* Pd<sub>14</sub>NiFe (Amm2): r2SCAN meta-GGA magnetic moment per atom 0.6 μB/atom
* ScLaP(100) surface (I4/mmm), 6.3-Å-thick slab: PET-OMat-S (machine-learned potential) surface formation energy 0.8 J/m²
* InGa2Te3 (C2/m), F on Te's site, site 4i at 0.47 0 0.68, in the growth that favours it most: r2SCAN+rVV10 with HSE06 band edges (remark: further charges may be stable) defect formation energy with E<sub>F</sub> halfway between the VBM and CBM 1.04 eV
* CaRbCsClI<sub>3</sub> (Imm2): MS2 calculated bandgap 4.7 eV
* ScFe6Si6 (P6/mmm): r2SCAN meta-GGA logarithmic volume derivative of the magnetic moment 1.37, inverse volume compressibility 154 GPa
* FeN<sub>3</sub>O<sub>3</sub>Br (P6<sub>3</sub>mc): HISS calculated bandgap 2.9 eV
* MgHgSi2As4 (I-4): r2SCAN shifted to the HSE06 gap calculated E<sub>onset</sub> − E<sub>g</sub> 0.17 eV, photon energy at which the direct absorption coefficient reaches 10 μm⁻¹ 2.36 eV, coefficient of direct absorption for 589 nm light 5.3 per μm, theoretical maximum power conversion efficiency of a 0.5 μm thick solar cell from direct absorption 26.9 %
* FeEuP<sub>2</sub>O<sub>7</sub> (P-1): r2SCAN+U valence band edge splitting ΔE<sub>v</sub> between spin channels 4.16 eV, absolute difference between majority- and minority-spin CBM energies 0.52 eV
* CsKCa2As2 (P4mm), on the lattice of CsKCa2P2: r2SCAN meta-GGA mean nearest-neighbor separation 3.092 angstrom, average distance from the As site to its 4 nearest neighbors 2.930 angstrom
* C<sub>2</sub>H<sub>9</sub>N<sub>4</sub>O<sub>4</sub>As (Cc): HSE06+D3(BJ) calculated bandgap 6.5 eV
* MnSn2F6 (C2/c): r2SCAN+U+rVV10 magnetic polarization J 0.37 T
* SnTi<sub>4</sub>C<sub>2</sub>Se (P-6m2), at 20 GPa: r2SCAN meta-GGA volume per atom 13 Å^3/atom
* Cu3Au-type PbPt<sub>3</sub>: DFT (PBEsol) volume per atom 17 Å^3/atom [experiment: volume 16.71 Å³/atom (diffraction)]
* Hf2Zr3Zn3 (Immm): r2SCAN meta-GGA volume per atom 19 Å^3/atom
* GaZn<sub>2</sub>CuTe<sub>4</sub> (I-42m), Bi replacing Te, 1/16 substitution: PET-OMAD-S (machine-learned potential) substitutional energy 1.4 eV
* UBeBaS<sub>4</sub> (P2<sub>1</sub>/m): r2SCAN meta-GGA heat of formation -1.8 eV per atom
* Cs4Mn3F10 (I4/mmm): r2SCAN+U heat of formation -3.0 eV per atom
* CuRh<sub>2</sub>La<sub>2</sub>Ge<sub>3</sub> (Amm2): r2SCAN meta-GGA 11 component of the elastic stiffness tensor in Voigt notation 200 GPa, 12 component of the elastic stiffness tensor in Voigt notation 72.0 GPa, 13 component of the elastic stiffness tensor in Voigt notation 76.5 GPa, 22 component of the elastic stiffness tensor in Voigt notation 177 GPa, 23 component of the elastic stiffness tensor in Voigt notation 78.5 GPa, 33 component of the elastic stiffness tensor in Voigt notation 167 GPa
* HfTlKF<sub>6</sub> (P-31c): r2SCAN meta-GGA m*<sub>DOS</sub> (electrons) 1.0 m_e, effective conduction band density of states (300 K) 2.6e+19 cm⁻³, energy offset of the second conduction band from the first 1.32 eV, effective mass of holes 1.8 m_e, m<sub>h</sub>* (DOS) 1.7 m_e, 300 K effective density of valence-band states N<sub>V</sub> 5.3e+19 cm⁻³
* Be<sub>4</sub>CdS<sub>2</sub>Se<sub>3</sub> (Imm2): DFT (PBEsol) heat of formation -0.8 eV per atom
* HgMgSe<sub>2</sub> (P3m1), holes: HSE06 with spin–orbit coupling thermoelectric power at 900 K and a carrier density of 1e+18 cm⁻³ 639 μV K⁻¹, thermoelectric power at 900 K and a carrier density of 1e+19 cm⁻³ 455 μV K⁻¹, thermoelectric power at 900 K and a carrier density of 1e+20 cm⁻³ 267 μV K⁻¹, thermoelectric power at 900 K and a carrier density of 1e+21 cm⁻³ 114 μV K⁻¹
* Ag<sub>5</sub>CsTe<sub>3</sub> (P4<sub>2</sub>/mnm): r2SCAN meta-GGA r2SCAN band gap without spin-orbit coupling 0.20 eV
* CaMn<sub>2</sub>Cm<sub>2</sub>Ti<sub>2</sub>O<sub>12</sub> (P1): r2SCAN+U m*<sub>DOS</sub> (electrons) 3.1 m_e, effective conduction band density of states (300 K) 1.4e+20 cm⁻³, separation between the lowest conduction band and the next one of the same spin 0.06 eV, effective mass of holes 11 m_e, m<sub>h</sub>* (DOS) 11 m_e, 300 K effective density of valence-band states N<sub>V</sub> 9.1e+20 cm⁻³
* ZnPtPd<sub>14</sub> (P4/mmm): r2SCAN meta-GGA mean Bader effective charge Q<sub>B</sub> of Pd -0.03 e, mean Bader effective charge Q<sub>B</sub> of Pt -0.23 e, mean Bader effective charge Q<sub>B</sub> of Zn 0.60 e
* V<sub>5</sub>TlS<sub>8</sub> (Cm): HSE06 hybrid DFT calculated smallest valence-to-conduction band separation at the same k-point 1.48 eV, calculated E<sub>gap</sub> with SO coupling 1.40 eV
* pseudobrookite TiSc<sub>2</sub>O<sub>5</sub>: r2SCAN meta-GGA heat of formation -3.7 eV per atom
* largely disordered Tc<sub>3</sub>Sr on top of Al<sub>2</sub>O<sub>3</sub>, interfacial oxygen 4.5 nm⁻²: r2SCAN meta-GGA (remark: a learned potential made the glass) vacuum work function of the separated metal slab 2.816 eV
* Rh<sub>2</sub>SrGe<sub>2</sub>(103) surface (I4/mmm), Rh termination above Ge: r2SCAN meta-GGA vacuum work function 3.8 eV
* LiTlFeCl5 (C2/c): r2SCAN+U+rVV10 calculated bandgap 2.0 eV
* HgY<sub>2</sub>O<sub>4</sub> (C2/m): r2SCAN meta-GGA volume per atom 15 Å^3/atom
* CuFe<sub>2</sub>P<sub>4</sub>O<sub>14</sub> (P2<sub>1</sub>/c): r2SCAN+U B/G ratio 1.41, longitudinal elastic wave velocity (v<sub>l</sub>) 6.13 km s⁻¹, speed of sound (transverse waves) 3.70 km s⁻¹, mean sound speed 4.09 km s⁻¹, θ<sub>Debye</sub> 521 K, minimum lattice thermal conductivity κ<sub>min</sub> 1.4 W m-1 K-1
* Al<sub>4</sub>Fe<sub>2</sub>Si<sub>5</sub>O<sub>18</sub> (Cccm): r2SCAN+U heat of formation -3.0 eV per atom [experiment: formation enthalpy -8471 kJ/mol (ferrocordierite, 298 K)]